Simulation summary

r2SCAN+U run on V2F7 [No. 15] finished: highest phonon frequency = 822 cm-1, highest longitudinal phonon frequency at gamma = 822 cm-1, mean phonon frequency = 311 cm-1, Debye temperature of the mean phonon frequency = 597 K, widest phonon gap = 69 cm-1, zero point energy = 57.9 meV/atom
r2SCAN+rVV10 run on Tl2PtBr2Cl4 [No. 139] finished: highest phonon frequency = 339 cm-1, mean phonon frequency = 131 cm-1, Debye temperature of the mean phonon frequency = 252 K, widest phonon gap = 68 cm-1, zero point energy = 24.5 meV/atom, isochoric specific heat at 298 K = 0.236 J/(g K)
r2SCAN+U run on inverse spinel NiAl2O4 [No. 91] finished: highest phonon frequency = 838 cm-1, highest longitudinal phonon frequency at gamma = 837 cm-1, mean phonon frequency = 456 cm-1, Debye temperature of the mean phonon frequency = 874 K, widest phonon gap = 0 cm-1, zero point energy = 84.8 meV/atom
r2SCAN+rVV10 run on α-(UO2)2(C2O4)(OH)2·2H2O finished: highest phonon frequency = 3561 cm-1, highest longitudinal phonon frequency at gamma = 3561 cm-1, mean phonon frequency = 789 cm-1, Debye temperature of the mean phonon frequency = 1514 K, widest phonon gap = 1373 cm-1, zero point energy = 146.7 meV/atom
r2SCAN+U run on CoRhAsO6 [No. 163] (remark: may be too low, without LO-TO splitting) finished: highest phonon frequency = 692 cm-1
r2SCAN+rVV10 run on Bi4Te5S [Cm] finished: highest phonon frequency = 218 cm-1, highest longitudinal phonon frequency at gamma = 218 cm-1, mean phonon frequency = 91 cm-1, Debye temperature of the mean phonon frequency = 174 K, widest phonon gap = 8 cm-1, zero point energy = 16.9 meV/atom
r2SCAN+U run on CrTiTaO6 [No. 102] finished: highest phonon frequency = 845 cm-1, mean phonon frequency = 392 cm-1, Debye temperature of the mean phonon frequency = 752 K, widest phonon gap = 31 cm-1, zero point energy = 72.9 meV/atom, isochoric specific heat at 298 K = 0.437 J/(g K)
DFT-r2SCAN run on KLi4NbO5 [P-1] finished: highest phonon frequency = 818 cm-1, mean phonon frequency = 388 cm-1, Debye temperature of the mean phonon frequency = 744 K, widest phonon gap = 9 cm-1, zero point energy = 72.2 meV/atom, isochoric specific heat at 298 K = 0.843 J/(g K)
DFT-r2SCAN run on Heusler Co2HfSn [No. 225] finished: highest phonon frequency = 232 cm-1, mean phonon frequency = 166 cm-1, Debye temperature of the mean phonon frequency = 318 K, widest phonon gap = 0 cm-1, zero point energy = 30.8 meV/atom, isochoric specific heat at 298 K = 0.227 J/(g K)
DFT-r2SCAN run on NaSbO3 [Fd-3m] finished: highest phonon frequency = 843 cm-1, mean phonon frequency = 352 cm-1, Debye temperature of the mean phonon frequency = 676 K, widest phonon gap = 100 cm-1, zero point energy = 65.5 meV/atom, isochoric specific heat at 298 K = 0.498 J/(g K)
r2SCAN+rVV10 run on Ca2AuBi [No. 225] (remark: may be too low, without LO-TO splitting) finished: highest phonon frequency = 225 cm-1
DFT-r2SCAN run on tetragonal Fe3B [I-4] finished: highest phonon frequency = 552 cm-1, mean phonon frequency = 286 cm-1, Debye temperature of the mean phonon frequency = 548 K, widest phonon gap = 75 cm-1, zero point energy = 53.2 meV/atom, isochoric specific heat at 298 K = 0.470 J/(g K)
DFT-r2SCAN run on LaCu2In [Fm-3m] finished: highest phonon frequency = 154 cm-1, mean phonon frequency = 96 cm-1, Debye temperature of the mean phonon frequency = 185 K, widest phonon gap = 27 cm-1, zero point energy = 17.9 meV/atom, isochoric specific heat at 298 K = 0.257 J/(g K)
r2SCAN+rVV10 run on tetragonal Ag2HgI4 finished: highest phonon frequency = 134 cm-1, highest longitudinal phonon frequency at gamma = 134 cm-1, mean phonon frequency = 75 cm-1, Debye temperature of the mean phonon frequency = 144 K, widest phonon gap = 29 cm-1, zero point energy = 13.9 meV/atom [observed: Debye temperature 82 K (from elastic constants, longitudinal and transverse sound velocities)]
DFT-r2SCAN run on Ba2Zn2AsPO [No. 8] finished: highest phonon frequency = 451 cm-1, highest longitudinal phonon frequency at gamma = 451 cm-1, mean phonon frequency = 161 cm-1, Debye temperature of the mean phonon frequency = 308 K, widest phonon gap = 62 cm-1, zero point energy = 29.9 meV/atom
r2SCAN+rVV10 run on CuHg2AlTe4 [No. 31] finished: highest phonon frequency = 316 cm-1, highest longitudinal phonon frequency at gamma = 316 cm-1, mean phonon frequency = 121 cm-1, Debye temperature of the mean phonon frequency = 232 K, widest phonon gap = 115 cm-1, zero point energy = 22.5 meV/atom